Cs6B2SO5 (Pm); r2SCAN meta-GGA; cell volume per atom 33.3 Å3/atom
Ca4SbTe2Cl (I4/mmm); PET-OMAD-S (machine-learned potential); cell volume per atom 30.0 Å3/atom
TaNb2MoCo8 (P3m1), at p = 2.5 GPa; HISS (remark: doubtful: the cell isn't fully relaxed); cell volume per atom 13.2 Å3/atom
Li8CrS6 (P63cm); r2SCAN meta-GGA; cell volume per atom 17.8 Å3/atom
CoPt8 (I4/mmm); r2SCAN meta-GGA; cell volume per atom 14.9 Å3/atom
Ti2Co3Ni (R-3m); r2SCAN meta-GGA; cell volume per atom 12.5 Å3/atom
GdGa6 (P4/nbm); r2SCAN meta-GGA; cell volume per atom 19.1 Å3/atom
TiSnPtSe6 (P3m1); optB88-vdW; cell volume per atom 23.6 Å3/atom
Mg14NiSn (P-6m2); r2SCAN meta-GGA; cell volume per atom 21.1 Å3/atom
LaSc3Se6 (P21/m); r2SCAN meta-GGA; cell volume per atom 24.3 Å3/atom
Pd4Pt4Zn (I4/mmm); r2SCAN meta-GGA; cell volume per atom 14.9 Å3/atom
NiPd5Si3 (I-4m2), ε_[100] = -1.5%, uniaxial; HSE06 hybrid DFT; cell volume per atom 14.8 Å3/atom
Ta3Pt4C (Ama2); r2SCAN meta-GGA; cell volume per atom 14.9 Å3/atom
Y7In2Se3 (C2/m); DFT (PBEsol); cell volume per atom 26.2 Å3/atom
Mg3ZnSi4As8 (P1); PET-MAD-S 1.6 (machine-learned potential); cell volume per atom 23.1 Å3/atom
HfSn2TiS8 (C2/m); DFT (PBEsol); cell volume per atom 22.0 Å3/atom
V2Ru3Ir (P2/m); r2SCAN meta-GGA; cell volume per atom 13.5 Å3/atom
C2H8AgClN2O4 (P21/c); r²SCAN+rVV10; cell volume per atom 9.1 Å3/atom; vs experimental value: volume = 9.78 Å³/atom (293 K, diffraction)
CdHfSi2O7 (C2); LAK; cell volume per atom 12.3 Å3/atom
Cu2Au5Zn (I4/mmm); r2SCAN meta-GGA; cell volume per atom 15.7 Å3/atom
Mg4RuAg3 (P4/mmm); r2SCAN meta-GGA; cell volume per atom 17.1 Å3/atom
ScPdSb (P63/mmc); r2SCAN meta-GGA; cell volume per atom 20.4 Å3/atom
MoPtAu (Cmmm); HISS; cell volume per atom 15.6 Å3/atom
In2S2Te (R3m); rev-vdW-DF2; cell volume per atom 25.2 Å3/atom
HfZrS2Te2 (Cm); HSE06+D3(BJ); cell volume per atom 25.2 Å3/atom
VRhP (P-62m); r2SCAN meta-GGA; cell volume per atom 13.3 Å3/atom
MoW2Co (Ama2); DFT-LDA (remark: doubtful); cell volume per atom 14.0 Å3/atom
FeCuC (Pm); r2SCAN meta-GGA; cell volume per atom 11.0 Å3/atom
CrB-type nickel monoboride; BLYP; cell volume per atom 8.5 Å3/atom; vs experimental value: volume = 8.02 Å³/atom (diffraction)
Cu2ZnSi0.5Sn0.5S4 (Pmn21), disordered solid solution; r2SCAN meta-GGA; cell volume per atom 18.9 Å3/atom
SrPt2GaAl (I-4m2); r2SCAN meta-GGA; cell volume per atom 19.9 Å3/atom
Ra4SO3 (C2/m); HSE06 hybrid DFT; cell volume per atom 27.3 Å3/atom